Simulation summary

r²SCAN run on HgGa4As4S (space group R3m) finished: average electron effective mass = 0.05 m_0
r2SCAN+rVV10 run on C6H7BrClN (space group P-1) finished: average electron effective mass = 4.40 m_0
r2SCAN+D3(BJ)-ATM run on Sr2LuAgF8 (space group I4/mmm) finished: average electron effective mass = 0.58 m_0
GGA-PBEsol run on MgY2SiO6 (space group I4/m) finished: average electron effective mass = 0.66 m_0
r²SCAN run on aluminate sodalite Sr4Al6WO16 (space group I-43m) finished: average electron effective mass = 0.57 m_0
r²SCAN run on Na2Al2SeS3 (space group C2) finished: average electron effective mass = 0.30 m_0
r²SCAN run on KAlSb (space group C2/m) finished: average electron effective mass = 0.34 m_0
mTASK run on MoSe2 (space group P-6m2), at 1.5 GPa (remark: doubtful) finished: average electron effective mass = 0.67 m_0; vs measured: MoSe2 (1H monolayer, P63/mmc): electron mass = 0.8 m_e (monolayer, temperature dependence of Shubnikov-de Haas oscillation amplitude)
r²SCAN run on discandium trisulfide (Sc2S3) (space group Fddd) (remark: doubtful) finished: average electron effective mass = 0.48 m_0
r2SCAN+rVV10 run on FrNaBr2 (space group P4/nmm) finished: average electron effective mass = 0.34 m_0
r²SCAN run on Ag2Cd2In2TeSe5 (space group P1) (remark: doubtful: the gap is so narrow that the bands may be inverted) finished: average electron effective mass = 0.06 m_0
vdW-DF-cx run on caesium nitrate (CsNO3) (space group R32) finished: average electron effective mass = 1.70 m_0